compound & space group & system & method & calculated E$_g$ [eV] & measured \\
\hline
LiCa$_3$NbN$_4$ & Pnna, No. 52 & - & r²SCANh & 3.41 & - \\
MgHSI & P6$_3$mc, No. 186 & - & HSE06 hybrid DFT & 4.31 & - \\
orthorhombic GeS & Pnma & sheet, 2 layers & rev-vdW-DF2 & 1.40 & GeS (Pnma): band gap = 1.6 eV (nanostructure, 60 layers, absorption edge) \\
KGa$_2$Bi$_3$ & P$\bar{4}$2$_1$m, No. 113 & - & r2SCAN meta-GGA & 0.00 & - \\